Simulation summary

With r2SCAN+rVV10 with HSE06 band edges, we obtain for Hf vacancy in HfS2 (P63/mmc) (in the growth that favours it most) a formation energy with Fermi level at valence band top (charge +2) of 2.64 eV, a formation energy with Fermi level at valence band top (charge +1) of 3.05 eV, a formation energy with Fermi level at valence band top (charge 0) of 3.23 eV, a formation energy with Fermi level at valence band top (charge -1) of 4.64 eV, a formation energy with Fermi level at valence band top (charge -2) of 5.78 eV and a formation energy with Fermi level at valence band top (charge -3) of 8.00 eV.

Calculations on orthorhombic ordered Mg₀.₅Zn₀.₅V₂O₅ (Amm2) with r2SCAN+U yield a mean Bader charge (Mg) of 1.77 e, a mean Bader charge (Zn) of 1.42 e, a mean Bader charge (V) of 2.13 e and a mean Bader charge (O) of -1.17 e.

Calculations on a (100)-oriented cubic ordered ZnTe₀.₁₂₅Se₀.₈₇₅ surface (F4̄3m) (top layer a half layer of Zn, then TeSe₃, from the bulk band edges) with r²SCAN yield a surface ionization energy of 5.4 eV.

With HSE, we obtain for cubic Sr₂AuAs (Fm3̄m) a calculated band gap of 0.8 eV.

Calculations on BaGeWO6 (P-31c) with r²SCAN yield an energy above hull of 82 meV/atom, a cohesive energy of 5.88 eV/atom, a density of 6.21 g/cm³ and a formation energy with spin-orbit coupling of -2.435 eV/atom.

Calculations on Li on Mg's site in MgZnO2 (P3m1) (in the growth that favours it most) with r2SCAN with HSE06 band edges (remark: further charges may be stable) yield a formation energy with Fermi level at valence band top (charge 0) of 1.46 eV and a formation energy with Fermi level at valence band top (charge -1) of 2.42 eV.

With r2SCAN-L, we obtain for D019 Mn₃Ge ((0001) biaxial strain, ε∥ = +2.4%, ε⊥ = 0) a magnetic moment of 2.4 μB/atom. In the lab, unstrained Mn3Ge (D0_22, I4/mmm) shows a saturation moment per atom of 0.23 μB (298 K, composition Mn3.4Ge).

Calculations on monoclinic Li₃NbO₄ (C2/m) with r²SCAN yield a volume of 9 Å³/atom. Experimentally, Li3NbO4 (C2/m) has a volume of 9.48 Å³/atom (300 K, diffraction).

Calculations on CdSe(0001) contacted by Au₅Sn with r2SCAN with HSE06 band edges (remark: this method failed its lab check) yield an electron barrier of 0.12 eV and a hole barrier of 1.30 eV.

With r²SCAN, we obtain for a neutral In vacancy in CrVO4-type InPO4 (Cmcm) (In-rich) a formation energy of 10.0 eV.

Calculations on hexagonal BiSF (P6₃mc) with rev-vdW-DF2 yield an elastic constant C13 of 43.07 GPa, an elastic constant C33 of 56.26 GPa, an elastic constant C44 of 11.82 GPa and a Poisson's ratio (Hill average) of 0.359.

With r2SCAN+U, we obtain for Rb4CaMn3F12 (Im-3m) a nearest neighbours (Mn–F) of 2.08 Å, a nearest neighbours (Ca–F) of 2.21 Å and a nearest neighbours (Rb–F) of 3.04 Å.